{"compound": "Ag1 Au6 Ga1 Sr2", "space_group": "C2/m", "method": "r²SCAN", "color coordinate L*": 83, "CIE 1976 a* coordinate": -2, "CIE b*": 4, "CIE 1976 a,b chroma": 4}
{"compound": "half-Heusler TaFeSb", "method": "GGA-PBEsol", "elastic constant C44 [GPa]": 80.98, "Voigt-Reuss-Hill Poisson ratio ν_VRH": 0.287, "polycrystalline longitudinal sound velocity [km/s]": 5.245, "polycrystalline transverse sound velocity [km/s]": 2.866, "θD^el [K]": 370.0}
{"compound": "VSeCl", "space_group": "C2/m", "method": "r2SCAN+rVV10", "magnetization [T]": 0.36}
{"compound": "MoS2", "space_group": "P63/mmc", "method": "r2SCAN+rVV10", "electron eff. mass (ab plane) [m_0]": 0.50, "electron effective mass along the c axis [m_0]": 7.9, "measured": "MoS2 (P63/mmc): electron mass = 0.85 m_e (approximate, electron-doped surface layer, density of order 1e13 cm-2, ARPES)"}
{"compound": "Ga4 Nb1 Rh5", "space_group": "P4/mmm", "method": "r²SCAN", "ε2^inter(0.5 eV)": 37, "ε2^inter(0.75 eV)": 25, "ε2^inter(1 eV)": 27, "ε2^inter(1.25 eV)": 30, "ε2^inter(1.5 eV)": 28, "ε2^inter(2 eV)": 19}
{"compound": "La1 P2 Sb1", "space_group": "Cm", "system": "(010) slab, 4.0 Å film", "method": "HSE", "surface ionisation energy [eV]": 5.65}
{"compound": "ordered Rb0.5Na0.5HgBr3", "space_group": "R-3", "system": "(11-20) slab, 3.6 Å film", "method": "HSE12s+SOC", "remark": "doubtful: it includes the strain energy of another functional's geometry", "surface energy γ [J m⁻²]": 0.05}
{"compound": "Cs5 Cu1 O2 Te1", "space_group": "P4/mmm", "method": "MACE-MPA-0 (machine-learned potential)", "mean atomic volume [Å^3/atom]": 38.8}
{"compound": "M-type LuTaO4", "space_group": "C2/c", "system": "V(Lu), in the growth that favours it most", "method": "r2SCAN with HSE06 band edges", "E_f(q = +3, EF = E_VBM) [eV]": 3.84, "E_f(q = +2, EF = E_VBM) [eV]": 3.87, "E_f(q = +1, EF = E_VBM) [eV]": 5.15, "E_f(q = -1, EF = E_VBM) [eV]": 7.78, "E_f(q = -3, EF = E_VBM) [eV]": 10.38}
{"compound": "film of zinc-blende BN(110) on rhombohedral BaTiF6(10-10)", "method": "r2SCAN+rVV10", "interface separation energy [J m⁻²]": 0.62, "shortest interatomic distance across the interface [Å]": 1.49, "interface dipole (ID) [eV]": 1.59}
{"compound": "Fm-3m KF(100) on F-43m ZnS(110), fit 2", "method": "r2SCAN+rVV10 with HSE06 band edges", "valence band offset of KF with respect to ZnS [eV]": -3.17, "conduction band offset of KF with respect to ZnS [eV]": 1.83}
{"compound": "As1 Au1 S1", "space_group": "Pca21", "system": "Cl(S), in the growth that favours it most", "method": "r2SCAN+rVV10 with HSE06 band edges", "E_f(q = +1, EF = E_VBM) [eV]": 0.97, "E_f(q = 0, EF = E_VBM) [eV]": 1.49, "E_f(q = -1, EF = E_VBM) [eV]": 2.10, "E_f(q = -2, EF = E_VBM) [eV]": 3.35, "E_f(q = -3, EF = E_VBM) [eV]": 4.43}
{"compound": "B1 Bi1 O3", "space_group": "P212121", "method": "r²SCAN", "heat of formation [eV per atom]": -1.97}
{"compound": "Sc4PAs3", "space_group": "Cmmm", "method": "r²SCAN", "remark": "without LO-TO splitting", "highest optical phonon frequency at Γ [cm-1]": 299}
{"compound": "NiPd4Pt4", "space_group": "I4/mmm", "method": "HSE", "computed bandgap [eV]": 0.00}
{"compound": "F6 Ge1 K2", "space_group": "P-3m1", "system": "Ge(i)", "method": "HSE", "transition level (2+/0) above Ev [eV]": 5.02, "transition level (2+/0) below Ec [eV]": 3.72}
{"compound": "Ti1 V1 W1", "space_group": "P3m1", "method": "r²SCAN", "N(EF) with SOC [per eV per atom]": 0.90, "cohesion energy calculated with SO coupling [eV per atom]": 5.63}
{"compound": "Hf1 Mn1 N2", "space_group": "P3m1", "method": "r2SCAN, by a search for non-collinear orders", "M_tot (noncollinear) [μB per formula unit]": 0.00}
{"compound": "SrTeCl6", "space_group": "R-3", "method": "r2SCAN+rVV10", "electron occupation of the 5s subshell per tellurium atom": 2.0, "barycentre of the filled part of the Te 5s band referenced to the valence band edge Ev [eV]": -10.32, "electron occupation of the 5p subshell per tellurium atom": 2.5, "electron occupation of the 3p subshell per chlorine atom": 5.5, "barycentre of the filled part of the Cl 3p band referenced to the valence band edge Ev [eV]": -1.81}
{"compound": "Ba3 O9 Sc4", "space_group": "R-3", "system": "gap: HSE06, wavelength: 589, thickness: 500", "method": "r²SCAN", "computed EP at the smallest direct gap [eV]": 0.83}
{"compound": "BaTiTeO6", "space_group": "P-31c", "method": "r²SCAN", "rms vibrational amplitude of oxygen in the c direction at 298 K [Å]": 0.100, "rms displacement of O perpendicular to c at 298 K [Å]": 0.097}
{"compound": "ordered Cu2ZnSiSe2.5S1.5", "space_group": "P1", "system": "+4.5% shear strain between [001] and [100]", "method": "GGA-PBEsol", "remark": "doubtful", "static relative permittivity": 10.9}
{"compound": "Sr2Pt2Cd", "space_group": "Immm", "method": "r²SCAN", "mean atomic volume [Å^3/atom]": 24.9, "measured": "volume = 24.86 Å³/atom (293 K, diffraction)"}
{"compound": "Ca1 Ge1 In4 Se8", "space_group": "R3m", "system": "on the lattice of CaGeIn4S8", "method": "r²SCAN", "remark": "doubtful: a control may not isolate what it is meant to, or may not be quite as described", "lowest q = 0 optical phonon frequency ν_opt (minus sign if imaginary) [cm-1]": 26.31}
{"compound": "NaBa4B10O18ClF2", "space_group": "P21/c", "method": "HSE", "computed minimum direct band gap [eV]": 6.69, "computed E_gap with SO coupling [eV]": 6.69}
{"compound": "Tl5U2Br12", "space_group": "C2/m", "method": "r2SCAN+U", "spin polarization of the current [%]": 100}
{"compound": "Hg1 Te3 Zn2", "space_group": "Cc", "method": "r2SCAN + spin-orbit coupling", "remark": "The undoped crystal's own electrons and holes change the coefficient by 10 μV/K or more up to 10¹⁸ per cm³ at 900 K, and the second set's often at heavier doping and lower temperature too. Those values hang on the gap, and on giving electrons and holes the same relaxation time. r2SCAN usually makes a gap too narrow. HSE06 gives these bands a gap of 1.14 eV", "σ/τ (undoped, 600 K) [×10¹⁸ per Ω m s]": 0.0023, "σ/τ (undoped, 900 K) [×10¹⁸ per Ω m s]": 0.044}
{"compound": "LiMnTaS3", "space_group": "P3m1", "method": "r²SCAN", "crystal density [g/cm3]": 5.52, "energy above the lowest-energy combination of other phases [meV/atom]": 75, "cohesive energy of the solid [eV per atom]": 4.87}
{"compound": "HfIrSn", "space_group": "P-62m", "method": "r²SCAN", "remark": "metallic, and in good metals electrons carry most of the heat", "ratio of bulk to shear moduli (K/G)": 2.51, "speed of sound (longitudinal) [km/s]": 4.39, "transverse elastic wave velocity vt [km/s]": 2.24, "Debye-averaged speed of sound [km/s]": 2.51, "θD [K]": 280, "minimum lattice thermal conductivity [W/(m K)]": 0.69}
{"compound": "B7 Tb3 W1", "space_group": "Cmcm", "method": "r²SCAN", "450 nm reflectance [%]": 41, "550 nm reflectance [%]": 42, "633 nm reflectance [%]": 42, "650 nm reflectance [%]": 42}
{"compound": "Ge1 La2 Pt4 Sb3", "space_group": "P-4m2", "method": "r²SCAN", "free-carrier plasma frequency [eV]": 3.91, "RMS Fermi velocity [×10⁵ m/s]": 5.69, "λ × ρ0 [×10⁻¹⁶ Ω m²]": 19.9, "plasma frequency along the direction where it is lowest [eV]": 2.85, "maximum plasma frequency [eV]": 4.35, "resistivity–mean free path product along the best axis [×10⁻¹⁶ Ω m²]": 16.6}
{"compound": "Cd5 O1 S4", "space_group": "I-4m2", "system": "S(O)", "method": "r2SCAN with HSE06 band edges", "remark": "Its formation energy is below zero at every Fermi level, so either the crystal takes up this defect in bulk, or a competing phase that would limit it isn't listed", "donor level (1+/0) below Ec [eV]": 1.59}